DFT results

| formula | symmetry | system | theory | remark | result | measured |
|---|---|---|---|---|---|---|
| AgSeH | Ama2 | - | HSE | - | calculated energy gap 1.30 eV | - |
| Mg₃VRh₄ | R-3m | - | HSE | doubtful: it includes the strain energy of another functional's geometry | formation energy from the elements -0.67 eV atom⁻¹ | - |
| Cu(PF₆)F | Imma | - | r²SCAN | - | me* 15.00 m_0 | - |
| Cd₄BeSe₅ | I-4 | self-trapped hole (STH) | r2SCAN+rVV10 | no self-trapped carrier was found | self-trapping energy EST 0.00 eV | - |
| Li5La5Si4N12 | P-4b2 | Cr on Li's site, site 2c at 0 0.5 0, in the growth that favours it most | r2SCAN with HSE06 band edges | - | defect formation enthalpy with the Fermi energy at midgap 0.62 eV | - |
| Y₂HfO₅ | Cmcm | +2.4% biaxial strain parallel to (001), zero out-of-plane strain | PET-OMat-S (machine-learned potential) | - | E_strain 18.37 meV atom⁻¹; mean in-plane stress (negative in compression) 7.363 GPa | - |
| Ca₃Cr₂O₈ | R-3c | - | r²SCAN | - | maximum local moment m_max 0.75 μ_B; magnetization 0.14 T; E(lowest non-FM order) − E(FM) 2 meV per magnetic atom | - |
| Hf₂Ge | I4/mcm | - | MS2 | doubtful | density of electronic states g(E) within roughly 0.4 eV on either side of the Fermi level 0.428 states/eV per atom | - |
| K₃Cd₂SbO₆ | C2/m | cadmium monovacancy (V_Cd) | HSE | further charges may be stable | ε(-1/+1) − Ev 1.00 eV; Ec − ε(-1/+1) 2.32 eV; ε(-2/-1) − Ev 1.04 eV; Ec − ε(-2/-1) 2.29 eV | - |
| Y2(SO4)3 | R-3c | electrons | r2SCAN + SOC | The electrons are so heavy that they may hop rather than move in bands, which the calculation assumes | peak thermoelectric power factor per relaxation time at 300 K 6.2 ×10¹⁰ W/(m K² s); peak thermoelectric power factor per relaxation time at 600 K 9.0 ×10¹⁰ W/(m K² s); peak thermoelectric power factor per relaxation time at 900 K 11 ×10¹⁰ W/(m K² s) | - |
| spinel MgSc2Se4 | Fd-3m | - | HSE | - | electronic part of the relative permittivity (εel) 6.15; optical index n 2.48; double refraction 0.000; reflectance R (hν < Eg) 0.181; αel 26.3 Å³ per formula unit | - |
| CuAu-ordered InGaP₂ | - | with the lattice vectors of InAlP₂ | r²SCAN | - | calculated lowest direct band-gap energy E_dir 1.356 eV | unstrained InGaP2 (alloy, F-43m): band gap 1.9 eV (295 K) |
| Ba₂CdBr₆ | P2₁/c | - | r2SCAN+rVV10 | - | average on-site force constant of Ba 60 N/m; average on-site force constant of Cd 80 N/m; average on-site force constant of Br 49 N/m | - |
| Mg₂SO | Cmmm | shear strain of +1.8% between the [010] and [100] directions | GGA-PBEsol | - | lowest Γ-point phonon frequency excluding acoustic modes (imaginary reported as negative) 52.71 cm-1; orientationally averaged electronic relative permittivity εr,∞ 3.765; long-wavelength index of refraction (isotropic average) 1.940 | - |
| SrCaZn₂Si₂(11-20) surface | P-3m1 | 8.4 Å thick film | HSE | doubtful: it includes the strain energy of another functional's geometry | surface energy γ 1.04 J m-2 | - |
| Ba₇Sn₃O₂(1 0 0) surface | Cmmm | - | r²SCAN | - | surface energy γ 0.41 J m-2 | - |